First-principles data

cubic CdSe (space group F-43m) / r2SCAN+D3 / mean atomic volume 28.4 Å^3/atom [experiment: CdSe (P63mc): volume 28.05 Å³/atom (diffraction)]
Ag2HfIrO5 (space group P21/c) / r²SCAN / mean atomic volume 12.3 Å^3/atom
Sc2PbS4 (space group R-3m) / BEEF-vdW / mean atomic volume 28.1 Å^3/atom [experiment: Sc2PbS4 (Pnma): volume 21.40 Å³/atom (diffraction)]
stibnite Sb2S3 (space group Pnma) / r2SCAN+rVV10 / mean atomic volume 24.7 Å^3/atom [experiment: volume 24.37 Å³/atom (diffraction)]
YbP2O6 (space group Cc) / r²SCAN / mean atomic volume 13.3 Å^3/atom
alpha-quartz SiO2 (space group P3221) / r²SCAN / mean atomic volume 12.6 Å^3/atom [experiment: volume 12.56 Å³/atom (diffraction)]
Hf3SSe4Te (space group P3m1), -1% [11-20] uniaxial strain / r2SCAN+D3(BJ) / mean atomic volume 25.4 Å^3/atom
Cs2Pb2(CO3)TeF2 (space group P-6m2) / r²SCAN / mean atomic volume 23.5 Å^3/atom
Ba2In2Bi2Sb (space group C2/m) / r2SCAN+rVV10 / mean atomic volume 35.1 Å^3/atom
Ti2NbCu6Al3 (space group P4/mmm), (001) biaxial strain, ε = -1% / GGA-PBEsol / mean atomic volume 13.3 Å^3/atom
CrAu5 (space group Cm) / r²SCAN / mean atomic volume 17.2 Å^3/atom
Ho6Mn23 (space group Fm-3m) / r²SCAN / mean atomic volume 17.6 Å^3/atom [experiment: volume 16.20 Å³/atom (diffraction)]
CaAu2Zn3 (space group C2/m) / r²SCAN / mean atomic volume 19.5 Å^3/atom
eitelite Na2Mg(CO3)2 / r²SCAN / mean atomic volume 10.4 Å^3/atom [experiment: volume 10.52 Å³/atom (diffraction)]
TiMgRh (space group I4/mmm), random alloy / r²SCAN / mean atomic volume 16.2 Å^3/atom
Ba3Al3As5 (space group R-3c) / r2SCAN+rVV10 / mean atomic volume 29.1 Å^3/atom [experiment: volume 29.11 Å³/atom (200 K, diffraction)]
Cs2ZnSn3Se8 (space group P212121) / GGA-PBE (remark: it relaxed far from the starting structure) / mean atomic volume 36.8 Å^3/atom [experiment: volume 32.44 Å³/atom (293 K, diffraction)]
Ta4Co3 (space group P6/mmm) / r²SCAN / mean atomic volume 14.6 Å^3/atom
NaBa3BiO6 (space group R-3c) / r²SCAN / mean atomic volume 17.3 Å^3/atom
Ba2DyReO6 (space group Fm-3m) / r²SCAN / mean atomic volume 14.7 Å^3/atom
CuMn2InS4 (space group I-42m) / HSE06 / mean atomic volume 21.8 Å^3/atom
FeBe4Al (space group F-43m) / r²SCAN / mean atomic volume 9.1 Å^3/atom
Cu3SnSeS3 (space group Cm) / r²SCAN / mean atomic volume 19.9 Å^3/atom
C22H34I6N2Pd2 (space group P-1) / r2SCAN+rVV10 / mean atomic volume 11.7 Å^3/atom